compound & space group & system & theory & V/N [A^3/atom] & experiment \\
\hline
Tl₂MoF₅ & C2/c, No. 15 & - & r²SCAN+U & 18.1 & - \\
ZnGaAlTe₃Se & P1, No. 1 & - & r²SCAN+rVV10 & 28.6 & - \\
Mn16SnGe & C2/m & - & DFT-HSE06 & 11.0 & - \\
BaCdAsF & P4/nmm, No. 129 & - & DFT-HSE06 & 23.6 & - \\
Eu₂Ir₃Ga₉ & Cmcm, No. 63 & - & DFT-r2SCAN & 17.1 & - \\
BeCd₃Te₃S & R3m, No. 160 & - & DFT-r2SCAN & 29.1 & - \\
CoCu & R-3m, No. 166 & at 10 GPa & SevenNet-0 (machine-learned potential) & 10.8 & - \\
BaRh2AsP & I4mm & - & rSCAN & 20.8 & - \\
L1₂-ordered Pt₃Ag & - & +0.8% uniaxial strain along [001] & DFT (LDA) & 14.9 & unstrained Pt3Ag (Pm-3m): volume = 14.83 Å³/atom (diffraction) \\
Cu₂CdSiS₄ & I-42m, No. 121 & - & PET-OMat-S (machine-learned potential) & 19.5 & Cu2CdSiS4 (Pmn21): volume = 19.24 Å³/atom (diffraction) \\
M'-LuTaO4 & P2/c & +1% biaxial strain in the (100) plane & DFT-r2SCAN & 12.1 & unstrained LuTaO4 (P2/c): volume = 11.92 Å³/atom (diffraction) \\
FeCo4Pd & P3m1 & - & PET-OMat-S (machine-learned potential) & 11.7 & - \\
RuNiCuAl & P4mm & - & DFT-PBEsol & 12.2 & - \\
Rb₂CuAs & Cmcm, No. 63 & - & r²SCAN+rVV10 & 30.2 & - \\
Ta₇W & Cmmm, No. 65 & - & DFT-r2SCAN & 17.8 & - \\
In₂LuAlS₆ & R3, No. 146 & - & DFT-r2SCAN & 21.3 & - \\